Simulation summary

PET-OMat-S (machine-learned potential) predicts that TaCr2Mn (F-43m) (-1.2% biaxial strain in the (111) plane) (remark: without LO-TO splitting) has a highest optical phonon frequency at Γ of 288 cm^-1. DFT-PBEsol gives CuAlSiSe4 (I-4, No. 82) (remark: without LO-TO splitting) a highest optical phonon frequency at Γ of 413 cm^-1. DFT (r2SCAN) gives MgSi23 (Pm-3n, No. 223) (remark: without LO-TO splitting) a highest optical phonon frequency at Γ of 480 cm^-1. DFT (r2SCAN) predicts that 3R delafossite YCuO2 ((11-20) plane strained biaxially by +2%) (remark: without LO-TO splitting) has a highest optical phonon frequency at Γ of 647 cm^-1. DFT (r2SCAN) predicts that yttrium(III) oxide (Y2O3) (R-3c, No. 167) (remark: without LO-TO splitting) has a highest optical phonon frequency at Γ of 585 cm^-1. In the lab, Y2O3 (Ia-3) shows a highest zone-centre phonon of 592 cm⁻¹ (powder, Raman). DFT (r2SCAN) predicts that pyrite-type platinum diphosphide (Pa-3, No. 205) (remark: without LO-TO splitting) has a highest optical phonon frequency at Γ of 508 cm^-1. DFT (r2SCAN) gives gadolinium zirconate (Gd2Zr2O7) (C2/m, No. 12) (remark: without LO-TO splitting) a highest optical phonon frequency at Γ of 816 cm^-1. DFT (r2SCAN) predicts that Ca3Sc2O6 (I4/mmm, No. 139) (remark: without LO-TO splitting) has a highest optical phonon frequency at Γ of 721 cm^-1. DFT (r2SCAN) predicts that ordered In0.25Al0.75As0.25Sb0.75 (R3m, No. 160) (lattice fixed to that of InAl3PSb3) (remark: without LO-TO splitting) has a highest optical phonon frequency at Γ of 367 cm^-1. hybrid DFT (HSE06) gives YPdP (P63/mmc) (+2% biaxial strain in the (0001) plane) (remark: without LO-TO splitting) a highest optical phonon frequency at Γ of 274 cm^-1. BEEF-vdW gives WMnFeAl (F-43m, No. 216) ((001) plane strained biaxially by -1%) (remark: without LO-TO splitting) a highest optical phonon frequency at Γ of 360 cm^-1. rVV10 gives WMo2S4Te2 (Cm, No. 8) (+2% strain along [010], no Poisson relaxation) (remark: without LO-TO splitting) a highest optical phonon frequency at Γ of 397 cm^-1. DFT-PBEsol predicts that Mg2AlGa3O8 (R-3m) (remark: without LO-TO splitting) has a highest optical phonon frequency at Γ of 692 cm^-1. DFT (r2SCAN) predicts that CaCdZn2S4 (Amm2, No. 38) (uniaxially strained by +0.75% along [100]) (remark: without LO-TO splitting) has a highest optical phonon frequency at Γ of 320 cm^-1. DFT (r2SCAN) gives ScGa5N6 (P-4m2, No. 115) (remark: without LO-TO splitting) a highest optical phonon frequency at Γ of 741 cm^-1. DFT-PBEsol gives RhRu6 (R-3m, No. 166) (remark: without LO-TO splitting) a highest optical phonon frequency at Γ of 234 cm^-1. DFT-PBEsol predicts that CuIn (P6_3/mmc, No. 194) (remark: without LO-TO splitting) has a highest optical phonon frequency at Γ of 245 cm^-1. PET-OMAD-S (machine-learned potential) predicts that Ag2CdSiS4 (Pmn2_1, No. 31) (remark: without LO-TO splitting) has a highest optical phonon frequency at Γ of 511 cm^-1. SevenNet-0 (machine-learned potential) gives NbVW (P-3m1) (remark: without LO-TO splitting) a highest optical phonon frequency at Γ of 217 cm^-1. DFT (r2SCAN) gives Li2PdH2 (I4/mmm) (remark: without LO-TO splitting) a highest optical phonon frequency at Γ of 1824 cm^-1. DFT (r2SCAN) gives CdBeS2 (Pna2_1, No. 33) (remark: without LO-TO splitting) a highest optical phonon frequency at Γ of 556 cm^-1. rVV10 gives In2Ga2S3Se (Cm) (+2% biaxial strain in the (100) plane) (remark: without LO-TO splitting) a highest optical phonon frequency at Γ of 300 cm^-1. DFT (r2SCAN) gives InGa2AlAs4 (Amm2) (-3% uniaxial strain along [100], other dimensions held) (remark: without LO-TO splitting) a highest optical phonon frequency at Γ of 367 cm^-1. rVV10 predicts that germanium(IV) fluoride (GeF4) (I-43m, No. 217) (at p = 4 GPa) (remark: without LO-TO splitting) has a highest optical phonon frequency at Γ of 713 cm^-1. DFT (r2SCAN) predicts that zirconium orthosilicate (ZrSiO4) (I-4m2, No. 119) (remark: without LO-TO splitting) has a highest optical phonon frequency at Γ of 791 cm^-1. In the lab, ZrSiO4 (zircon, tetragonal, I41/amd) shows a highest zone-centre phonon of 1008 cm⁻¹ (Raman spectroscopy). hybrid DFT (HSE06) predicts that EuMg6In2 (P4/mmm, No. 123) (remark: without LO-TO splitting) has a highest optical phonon frequency at Γ of 242 cm^-1. r²SCAN+D3(BJ) predicts that C4H10Br2CuN10 (P-1, No. 2) (at p = 4 GPa) (remark: without LO-TO splitting) has a highest optical phonon frequency at Γ of 3433 cm^-1. MACE-MPA-0+D3(BJ) (machine-learned potential) predicts that CsCdSb (P6_3/mmc, No. 194) (remark: without LO-TO splitting) has a highest optical phonon frequency at Γ of 160 cm^-1. DFT-PBEsol predicts that Mg3Sc4Hf (P4/mmm, No. 123) (remark: without LO-TO splitting) has a highest optical phonon frequency at Γ of 260 cm^-1. r²SCAN+U predicts that Cs2CrH4F10 (P21/c) (remark: without LO-TO splitting) has a highest optical phonon frequency at Γ of 3351 cm^-1. DFT (r2SCAN) gives Zr2(PO4)2(SO4) (Cc) (remark: without LO-TO splitting) a highest optical phonon frequency at Γ of 1260 cm^-1. DFT (r2SCAN) predicts that Ba2TaO4 (I4/mmm, No. 139) (at p = 6 GPa) (remark: without LO-TO splitting) has a highest optical phonon frequency at Γ of 595 cm^-1.